{"compound": "NiRh₂PtAl₄", "space_group": "R-3m", "method": "DFT (r2SCAN)", "mean Bader charge (Ni) [e]": -1.26, "mean Bader charge (Rh) [e]": -2.25, "mean Bader charge (Pt) [e]": -2.43, "mean Bader charge (Al) [e]": 2.05}
{"compound": "Hf₄Ni₁₅Sn", "space_group": "P4/mmm", "method": "DFT (r2SCAN)", "colour CIELAB (L*)": 83, "colour CIELAB (a*)": -3, "colour CIELAB (b*)": 6, "colour CIELAB (C*)": 7}
{"compound": "ZnAl₂SnO₆", "space_group": "P-3m1", "method": "rVV10", "remark": "without LO-TO splitting", "top optical phonon [cm⁻¹]": 840}
{"compound": "dithulium trisulfide", "space_group": "Ia-3", "method": "r2SCAN+D3", "remark": "4f levels left out", "calculated least direct gap [eV]": 2.60}
{"compound": "PdCrO₂ delafossite", "method": "AM05, Reuss's bound, as under hydrostatic pressure", "bulk modulus [GPa]": 154}
{"compound": "Ga₃AlP₃Sb", "space_group": "R3m", "method": "DFT (r2SCAN)", "lowest optical phonon at the zone centre (negative if imaginary) [cm⁻¹]": 49.78}
{"compound": "YRh3C", "space_group": "Pm-3m", "system": "holes", "method": "HSE06+SOC", "highest power factor over relaxation time (300 K) [×10¹⁰ W/(m K² s)]": 4.3, "highest power factor over relaxation time (600 K) [×10¹⁰ W/(m K² s)]": 12, "highest power factor over relaxation time (900 K) [×10¹⁰ W/(m K² s)]": 20}
{"compound": "NdCuS₂", "space_group": "P2₁/c", "system": "interstitial H (Hᵢ), at the defect's most favorable μ limit", "method": "r2SCAN with HSE06 band edges", "formation energy with Fermi level in mid gap [eV]": 1.71}
{"compound": "Ti₃Mn₃C", "space_group": "Fd-3m", "method": "DFT (r2SCAN)", "volume [Å³ per atom]": 13.5}
{"compound": "ordered FeTe₀.₅Se₁.₅", "space_group": "Pm", "method": "r2SCAN+rVV10", "energy of formation [eV per atom]": -0.24}
{"compound": "Cu₂SiS₃", "space_group": "Imm2", "system": "mobile electrons", "method": "HSE06+SOC", "highest power factor over relaxation time (300 K) [×10¹⁰ W/(m K² s)]": 11, "highest power factor over relaxation time (600 K) [×10¹⁰ W/(m K² s)]": 32, "highest power factor over relaxation time (900 K) [×10¹⁰ W/(m K² s)]": 58}
{"compound": "VMnRuSi", "space_group": "F-43m", "method": "DFT (r2SCAN)", "reflectance (450 nm) [%]": 64, "reflectance (550 nm) [%]": 62, "reflectance (633 nm) [%]": 63, "reflectance (650 nm) [%]": 63}
{"compound": "LiTaO₂", "space_group": "P6₃/mmc", "method": "DFT (r2SCAN)", "energy of formation [eV per atom]": -2.59}
{"compound": "perovskite praseodymium scandium oxide", "method": "hybrid DFT (HSE06)", "volume [Å³ per atom]": 13.1, "measured": "volume = 13.01 Å³/atom (298 K, diffraction)"}
{"compound": "Ca₂ZrTiN₄", "space_group": "P2/m", "system": "pressurized to 4 GPa", "method": "hybrid DFT (HSE06)", "calculated smallest direct gap [eV]": 1.025}
{"compound": "SrRhIn₂Al₂", "space_group": "Pmma", "method": "DFT (r2SCAN)", "resistivity times mean free path along worst axis [×10⁻¹⁶ Ω m²]": 44.2}
{"compound": "Be₂Ge₅N₈(100)", "space_group": "P2₁/m", "method": "DFT (r2SCAN)", "surface energy [J/m²]": 1.17}
{"compound": "Ti2VAu", "space_group": "Ama2", "method": "DFT (r2SCAN)", "nearest neighbours (Ti–Ti) [Å]": 2.51, "nearest neighbours (Ti–V) [Å]": 2.51, "nearest neighbours (Ti–Au) [Å]": 2.78}
{"compound": "NiCoFeF₆", "space_group": "P4₂nm", "system": "at T = 300 K", "method": "r2SCAN+U", "lattice thermal conductivity [W/(m K)]": 8.9, "isotopically pure lattice thermal conductivity [W/(m K)]": 9.0, "lattice thermal conductivity in 100 nm grains [W/(m K)]": 6.7, "lattice thermal diffusivity [mm²/s]": 2.9, "isochoric heat capacity [MJ/(m³ K)]": 3.03, "heat capacity weighted anharmonic linewidth percent of frequency": 2.1}
{"compound": "BaMgBiF", "space_group": "P4/nmm", "system": "interstitial H, in the growth that favours it most", "method": "r2SCAN+rVV10 with HSE06 band edges", "remark": "further charges may be stable", "formation energy with Fermi level in mid gap [eV]": 1.47}
{"compound": "YNiAl", "space_group": "Pnma", "method": "DFT (r2SCAN)", "resistivity times mean free path along worst axis [×10⁻¹⁶ Ω m²]": 25.0}
{"compound": "Mg₃Sn₅", "space_group": "P4/mmm", "method": "DFT (r2SCAN)", "energy of formation [eV per atom]": 0.02}
{"compound": "Na2Pd3Si", "space_group": "R-3m", "method": "DFT (r2SCAN)", "absorption of a small sphere in water (400 to 700 nm) [μm²/μm³]": 21, "absorption of a small sphere in water (700 to 1350 nm) [μm²/μm³]": 9.0}
{"compound": "Ni₂₁Sb₂P₆", "space_group": "Fm-3m", "method": "DFT (r2SCAN)", "unscreened plasma energy of free electrons [eV]": 1.56, "lowest plasmon [eV]": 20.48, "sunlight absorbed by an opaque piece [%]": 44, "daylight through a 10 nm film [%]": 25, "mean interband ε2 from 800 to 2500 nm": 46}
{"compound": "ZrCu₂Zn₃", "space_group": "P6/mmm", "method": "DFT (r2SCAN)", "plasma energy [eV]": 4.6, "root mean square Fermi speed [×10⁶ m/s]": 0.62, "states of both spins at Fermi level [per eV per atom]": 0.30, "electron phonon coupling lambda": 0.49, "transport electron phonon coupling": 0.48, "phonon energy below which half of the transport coupling lies [meV]": 9.7}
{"compound": "Ir2CuSi", "space_group": "Fm-3m", "system": "193Ir Mössbauer spectrum", "method": "DFT (r2SCAN)", "isomer shift against Ir metal (Ir) [mm/s]": -0.96, "quadrupole splitting (Ir) [mm/s]": 0.00}
{"compound": "KTlO₂", "space_group": "R-3m", "method": "r2SCAN+SOC", "remark": "The undoped crystal's own electrons and holes change the coefficient by 10 μV/K or more up to 10¹⁸ per cm³ at 900 K, and the second set's often at heavier doping and lower temperature too. Those values hang on the gap, and on giving electrons and holes the same relaxation time. r2SCAN usually makes a gap too narrow. HSE06 gives these bands a gap of 2.04 eV", "undoped Seebeck coefficient (a, 900 K) [μV/K]": -526, "undoped Seebeck coefficient (c, 900 K) [μV/K]": -642}
{"compound": "tetragonal barium bismuth titanate", "method": "DFT (r2SCAN)", "remark": "has imaginary modes; without LO-TO splitting", "top optical phonon [cm⁻¹]": 836}
{"compound": "Zn₃Mo₂O₉(001)/Dy₂O₂Te(102) interface", "method": "r2SCAN+rVV10 with HSE06 band edges", "remark": "4f levels left out", "valence offset (film less substrate) [eV]": -3.00, "conduction offset (film less substrate) [eV]": -0.266}
{"compound": "ordered CdSe₀.₅S₀.₅", "space_group": "Pna2₁", "method": "DFT (r2SCAN)", "net moment [μB per atom]": 0.00}
{"compound": "Au(111) on Ta2C(01−12) (anti-CdI2 structure)", "method": "r2SCAN+rVV10", "work of separation [J/m²]": 3.46, "work of adhesion (at most twice the metal's surface energy) [J/m²]": 2.45, "contact angle [degrees]": 0, "spacing [Å]": 1.84}
{"compound": "Sr2ZnAs2", "space_group": "Cmc21", "system": "holes", "method": "r2SCAN+SOC", "remark": "The undoped crystal's own electrons and holes change the coefficient by 10 μV/K or more up to 10¹⁸ per cm³ at 900 K, and the second set's often at heavier doping and lower temperature too. Those values hang on the gap, and on giving electrons and holes the same relaxation time. r2SCAN usually makes a gap too narrow. HSE06 gives these bands a gap of 1.12 eV", "Seebeck coefficient at 900 K (doping 1e+18 per cm³) [μV/K]": 541, "Seebeck coefficient at 900 K (doping 1e+19 per cm³) [μV/K]": 405, "Seebeck coefficient at 900 K (doping 1e+20 per cm³) [μV/K]": 225, "Seebeck coefficient at 900 K (doping 1e+21 per cm³) [μV/K]": 96}